Computed values

| Crystal | Space group | Case | Theory | Remark | Result | expt. |
|---|---|---|---|---|---|---|
| Cu3RhF9 | Cc | - | r²SCAN | - | net magnetic moment 0.00 μB per atom | - |
| PoSn$_{5}$Te$_{4}$ | R3m | - | HSE06 with spin-orbit coupling where it matters, at 300 K | - | density-of-states mass of the electrons in HSE06 0.23 mₑ | - |
| MnRh2Al3 | P4/mmm | (110) surface, 8.3 Å film | r²SCAN | doubtful | surface energy 1.92 J/m² | - |
| CrRhIr intermetallic | I4mm | iridium-193 Mössbauer spectra | r²SCAN | - | isomer shift against Ir metal (Ir) 0.93 mm/s | - |
| Cl$_{9}$CsSb$_{2}$Tl$_{2}$ | P$\bar{3}$m1 | - | r2SCAN+rVV10 | has imaginary modes; without LO-TO splitting | highest zone-center phonon frequency 305 cm⁻¹ | - |
| YTi$_{2}$TaO$_{8}$ (yttrium titanium tantalum oxide) | C2/m | - | r²SCAN | - | elastic constant (C44) 128 GPa; elastic constant (C55) 55.7 GPa; elastic constant (C66) 45.7 GPa; elastic constant (C15) 37.2 GPa; elastic constant (C25) -25.1 GPa; elastic constant (C35) 8.8 GPa | - |
| Zn3O(SO4)2 | P21/m | (10-2) surface | r²SCAN | - | surface energy 0.56 J/m² | - |
| Na2PbNpCl8 | P2/m | - | r2SCAN+rVV10 | - | electron mass (at 21° from [101]) 26 m_e | - |
| NaNd2OsO6 | P21/c | at 300 K | r²SCAN | - | lattice thermal conductivity within one 100 nm grain (a) 2.2 W/(m K); lattice thermal conductivity within one 100 nm grain (b) 2.5 W/(m K); lattice thermal conductivity within one 100 nm grain (c) 2.0 W/(m K) | - |
| PtPd$_{5}$As (platinum palladium arsenide) | P4/mmm | +1.5% (001) biaxial strain | LDA | - | density of states within about 0.2 eV of the Fermi level 0.752 states/eV per atom; energy relative to the unstrained cell 4.140 meV/atom; mean in-plane stress, positive in tension 2.885 GPa | - |
| BaMnSn$_{2}$F$_{8}$ (barium manganese tin fluoride) | P$\bar{1}$ | - | r2SCAN+U+rVV10 | - | Neel temperature 1.5 K; mean field temperature 2.8 K; Curie Weiss temperature -2.8 K; magnon bandwidth 0.29 meV; fastest magnon speed 0.16 km/s; slowest magnon speed 0.04 km/s | - |
| BaGd$_{2}$S$_{4}$ (barium gadolinium sulfide) | Pnma | at T = 300 K | r2SCAN+rVV10 | - | frequency below which heat is carried in 100 nm grains (50%) 57 cm-1; frequency below which heat is carried in 100 nm grains (90%) 109 cm-1 | - |
| Os2Si3 | P-4c2 | - | derived from DFT (r2SCAN) | - | band gap of the r2SCAN run from which G0W0 starts 0.84 eV | - |
| TaWMo2N4 | C2 | neutral W-on-Mo antisite (site 2 of 2), 24-atom cell | HSE | - | density of states within about 0.4 eV of the Fermi level 0.416 states/eV per atom | - |
| ilmenite NiO$_{3}$Ti | - | - | rev-vdW-DF2 | - | formation energy -2.23 eV per atom | formation enthalpy = -1202 kJ/mol, or -2.492 eV/atom (298 K, Kubaschewski's thermochemical tables) |
| Ca$_{2}$AlVO$_{6}$ (calcium aluminum vanadium oxide) | C2/m | - | HSE | - | electronic permittivity 4.98; refractive index 2.23; birefringence 0.009; reflectance below the gap 0.145; electronic polarisability 14.0 Å³ per formula unit | - |